Calculated properties

Formula & Symmetry & Method & V/N [Å3/atom] & expt. \\
\hline
CoPt$_{5}$ & P4/mmm & OFR2 & 14.4 & - \\
cesium rubidium mercury fluoride (CsRbHgF6) & No. 156 & r2SCAN meta-GGA & 18.4 & - \\
X2-Y2SiO5 & C2/c & r2SCAN meta-GGA & 13.4 & volume 13.83 Å³/atom (diffraction) \\
dicalcium stannate & Pbam & HSEsol & 12.7 & volume 13.02 Å³/atom (diffraction) \\
Rh$_{2}$HfIn & P4/mmm & r2SCAN meta-GGA & 16.8 & - \\
Cs$_{2}$PdClF$_{3}$ & Amm2 & r2SCAN meta-GGA & 26.1 & - \\
γ′-gallium monoselenide & - & r²SCAN+D3(BJ) & 24.6 & GaSe (P63/mmc): volume 24.13 Å³/atom (diffraction) \\
half-Heusler YPdSb & - & r²SCAN+rVV10 & 23.4 & - \\
RuCo$_{2}$IrRh$_{2}$Al$_{6}$ & Pmm2 & r²SCAN+rVV10 & 12.6 & - \\
Ti$_{3}$Mo$_{2}$Co & P4/mmm & EAM (force field) & 15.8 & - \\
Ca$_{3}$Pd$_{2}$Zn$_{9}$ & Immm & r2SCAN meta-GGA & 18.0 & - \\
Zn$_{4}$MnSe$_{4}$Te & I$\bar{4}$ & r²SCAN+rVV10 & 24.0 & - \\
Li$_{2}$Ba$_{5}$Ga$_{2}$P$_{4}$H$_{2}$S$_{2}$ & Imm2 & r2SCAN meta-GGA & 22.5 & - \\
Gd$_{3}$AuO$_{6}$ & P$\bar{1}$ & r2SCAN meta-GGA & 14.1 & volume 14.15 Å³/atom (diffraction) \\
Ca$_{2}$LaTaO$_{6}$ & C2/m & HSE06 hybrid DFT & 14.3 & - \\
NaBTiO$_{4}$ & I$\bar{4}$ & HSE06 hybrid DFT & 12.7 & - \\